{"formula": "Ru₂SiY₂", "sg": "C2/c, #15", "xc": "r2SCAN", "E_f [eV/atom]": -0.62}
{"formula": "GaIr₂Zn", "sg": "Fm-3m, #225", "xc": "RPA@r2SCAN", "remark": "doubtful: it includes the strain energy of another functional's geometry", "E_f [eV/atom]": -0.40}
{"formula": "rubidium hexafluorotantalate (RbTaF₆)", "sg": "Fm-3m, #225", "xc": "PBEsol+D3(BJ)-ATM", "E_f [eV/atom]": -3.23}
{"formula": "Sc2Ag2C", "sg": "R-3m", "xc": "r2SCAN", "E_f [eV/atom]": -0.35}
{"formula": "HfTa3V8", "sg": "P3m1", "xc": "PET-MAD-S 1.6 (machine-learned potential)", "E_f [eV/atom]": -0.07}
{"formula": "F₆Mn₂Zn", "sg": "Pnnm, #58", "xc": "r2SCAN+U", "E_f [eV/atom]": -2.81}
{"formula": "AlBe₂Ge₂N₅", "sg": "C222₁, #20", "xc": "r2SCAN", "E_f [eV/atom]": -0.92}
{"formula": "TiAg", "sg": "I41/amd", "xc": "PBEsol", "E_f [eV/atom]": 0.10, "measured": "TiAg (P4/nmm): formation enthalpy = -3.199 kJ/mol (powder, direct synthesis calorimetry)"}
{"formula": "Al₅La₂Ni₄", "sg": "Fmmm, #69", "xc": "r2SCAN", "E_f [eV/atom]": -0.53}
{"formula": "mercury selenide (HgSe)", "sg": "I4/mmm, #139", "xc": "r2SCAN", "remark": "doubtful: it relaxed to a cell whose proportions differ from the given one's by over 8%", "E_f [eV/atom]": -0.02, "measured": "HgSe (F-43m): formation enthalpy = -43.3 kJ/mol, or -0.224 eV/atom"}
{"formula": "Mg2SCl2", "sg": "P-3m1", "xc": "r2SCAN", "E_f [eV/atom]": -1.97}
{"formula": "CaGa2Se2S2", "sg": "Cccm", "xc": "r2SCAN", "E_f [eV/atom]": -1.22}
{"formula": "Mg₃Se₇Zn₄", "sg": "R3, #146", "xc": "GAM", "E_f [eV/atom]": -0.66}
{"formula": "Au₆Mg₅", "sg": "Immm, #71", "xc": "r2SCAN", "E_f [eV/atom]": -0.52}
{"formula": "Zn2NpO2(PO4)2", "sg": "C2/m", "xc": "r2SCAN+U", "E_f [eV/atom]": -2.46}
{"formula": "Cs₂PbSb₂", "sg": "Ibam, #72", "xc": "PBEsol", "E_f [eV/atom]": -0.28}
{"formula": "KBiVCl6", "sg": "P-31c", "xc": "r2SCAN+U+rVV10", "E_f [eV/atom]": -1.55}
{"formula": "Mg2ScWS3O3", "sg": "P1", "xc": "r2SCAN+D3(BJ)-ATM", "E_f [eV/atom]": -2.04}
{"formula": "1T-titanium ditelluride", "sg": "P-3m1, #164", "xc": "PBE+D3", "E_f [eV/atom]": -0.70, "measured": "formation enthalpy = -50.9 kcal/mol, or -0.736 eV/atom"}
{"formula": "BaLa₂O₂", "sg": "I4/mmm, #139", "xc": "LAK", "E_f [eV/atom]": -2.53}
{"formula": "AgAsPtS₂", "sg": "Cmc2₁, #36", "xc": "r2SCAN", "E_f [eV/atom]": -0.37}
{"formula": "Au₅Na₃S₄", "sg": "Ccce, #68", "xc": "r2SCAN", "E_f [eV/atom]": -0.62}
{"formula": "Bi₂Te₆Tl₃U", "sg": "C2/m, #12", "xc": "r2SCAN+rVV10", "E_f [eV/atom]": -0.50}
{"formula": "Ca₃Ge₂Sr", "sg": "Pmc2₁, #26", "xc": "r2SCAN", "E_f [eV/atom]": -0.72}